First-principles data

[DFT (PBEsol)] BN (space group No. 216), ε_[001] = +2%, uniaxial: min. optical phonon freq. at Γ (imag. as negative) = 1021 cm^-1, average ε∞ = 4.648, mean long-wavelength refractive index = 2.156, signed birefringence (nε − nω) = 0.026 [expt.: unstrained BN (cubic, F-43m): electronic permittivity 4.5 (300 K); unstrained BN (hexagonal layered (hBN), P63/mmc): size of the birefringence 0.9 (single crystal, at 250 nm, optically negative, imaging spectroscopic ellipsometry); unstrained BN (zincblende, F-43m): refractive index 2.117 (nominally at 540-590 nm)]
[r2SCAN + SOC] HfCu2Ba2S5 (space group No. 12), holes (remark: The undoped crystal's own electrons and holes change the coefficient by 10 μV/K or more up to 10¹⁹ per cm³ at 600 K and up to 10²⁰ at 900 K, and the second set's often at heavier doping and lower temperature too. Those values, of which some even have their sign reversed, hang on the gap, and on giving electrons and holes the same relaxation time. r2SCAN usually makes a gap too narrow. HSE06 gives these bands a gap of 1.07 eV): Seebeck coefficient at 600 K and a carrier concentration of 1e+18 cm⁻³ = 61 uV/K, Seebeck coefficient at 600 K and a carrier concentration of 1e+19 cm⁻³ = 372 uV/K, Seebeck coefficient at 600 K and a carrier concentration of 1e+20 cm⁻³ = 219 uV/K, Seebeck coefficient at 600 K and a carrier concentration of 1e+21 cm⁻³ = 106 uV/K
[Boltzmann equation in r2SCAN+U] MnCs2O4 (space group No. 62), temperature: 300: average phonon linewidth-to-frequency ratio at 300 K from the Boltzmann transport equation with r2SCAN+U = 35.44 %
[HSE06 hybrid DFT] Y2NICl2 (space group C2/m): calculated smallest valence-to-conduction band separation at the same k-point = 2.89 eV, calculated Eg (with SOC) = 2.74 eV, calculated Eg^dir (with SOC) = 2.77 eV
[HSE06 hybrid DFT] Ag2SbF8 (001) (space group No. 12), thickness t = 8.8 Å: surface ionization energy = 8.2 eV
[r2SCAN meta-GGA] Sc6IrCu5 (space group Cmmm): g(EF) = 0.65 per eV per atom
[r2SCAN+rVV10] Bi4ZnMgCa2 (space group No. 119): optical dielectric constant (real part, 633 nm) = 13, absorptive part ε2 of the complex permittivity for 633 nm light = 8.9
[r2SCAN+U] Na2TlCeBr6 (space group R3): Vzz at the Tl nucleus = 4.43 ×10²¹ V/m², Tl quadrupolar asymmetry parameter ηQ = 0.00
[r2SCAN meta-GGA] Ga2IrSc5 (space group No. 140): plasma energy = 1.85 eV, root mean square (RMS) electron velocity on the Fermi surface = 2.09 ×10⁵ m/s, electrical resistivity times electron MFP = 32.2 ×10⁻¹⁶ Ω m², ωp,min = 1.62 eV, largest intraband plasma frequency = 1.96 eV, best-axis ρλ = 28.6 ×10⁻¹⁶ Ω m²
[r2SCAN+rVV10] C16H12NiO12 (space group No. 2): band-gap shift per unit pressure = -117 meV/GPa, calculated dE_g/d ln V = 2.56 eV, calculated direct-gap volume deformation potential aV = 2.56 eV, volume scaling exponent of the magnetic moment = -0.02, bulk modulus = 21.8 GPa
[r2SCAN meta-GGA] Pd2Ca3Ge2 (space group No. 57): average volume of calcium atoms by Bader partitioning = 14.7 Å³, average volume of palladium atoms by Bader partitioning = 25.8 Å³, average volume of germanium atoms by Bader partitioning = 29.5 Å³
[r2SCAN meta-GGA] SnTi2O6 (010) (space group No. 60): surface energy per unit area = 1.3 J/m^2
[r2SCAN+DMFT at 600 K with a fixed double counting, paramagnetic, with an assumed rate for phonons] Al3MnHf2 (space group No. 166): electrical resistivity at 600 K from dynamical mean-field theory = 107 μΩ cm
[r2SCAN+rVV10] oxammite ((NH4)2C2O4·H2O) (remark: without LO-TO splitting): highest phonon wavenumber at q = 0 (without LO–TO splitting) = 3345 cm^-1
[PBEsol+DMFT] vacancy-ordered double perovskite PdRb2Br6 (space group No. 225): maximum PM-phase persistent d-shell moment = 0.000 Bohr magnetons, largest instantaneous d-shell magnetic moment = 1.004 Bohr magnetons
[r2SCAN meta-GGA] Hf5Ge3N (space group No. 193): formation enthalpy = -1.1 eV per atom
[r2SCAN meta-GGA] CrSrO4 (space group No. 63): volume per atom = 16 A^3/atom [expt.: CrSrO4 (P21/c): volume 14.26 Å³/atom (diffraction)]
[r2SCAN+rVV10] Ti2SbSe2 (space group No. 166): average volume of titanium atoms by Bader partitioning = 10.8 Å³, average volume of antimony atoms by Bader partitioning = 30.2 Å³, average volume of selenium atoms by Bader partitioning = 29.8 Å³
[strained cells' stresses (r2SCAN)] shirokshinite (Mg2NaKSi4O10F2): longitudinal modulus used as AMSET input = 113 GPa
[r2SCAN+D3(BJ)] Li2H4O2BrI (space group No. 25), ε_[001] = +0.5%, uniaxial: min. optical phonon freq. at Γ (imag. as negative) = 47.35 cm^-1, average ε∞ = 3.024, mean long-wavelength refractive index = 1.739
[r2SCAN+rVV10] La4As2P (space group No. 63): g(EF) = 0.51 per eV per atom
[r2SCAN meta-GGA] Cu2AgPS4 (space group No. 31) (remark: signs depend on the cell's orientation): piezoelectric strain coefficient d15 = 4.9 pC/N, piezoelectric strain coefficient d24 = 3.8 pC/N, piezoelectric strain coefficient d31 = 2.5 pC/N, piezoelectric strain coefficient d32 = 1.1 pC/N, piezoelectric strain coefficient d33 = -3.3 pC/N
[a dielectric-dependent hybrid + SOC] β-Al1.5In0.25Ga0.25O3/β-(Al0.75Ga0.25)2O3 heterostructure grown on β-Al1.25Ga0.75O3(010) (remark: this method failed a lab check: barrier for holes): valence band offset (first layer relative to the second layer) = -0.051 eV
[r2SCAN+U] SnMn2Sr2O8 (110) (space group No. 12), top layer O, then O and Sr: atom-projected moment m of the Mn atoms closest to the surface = 2.40 Bohr magnetons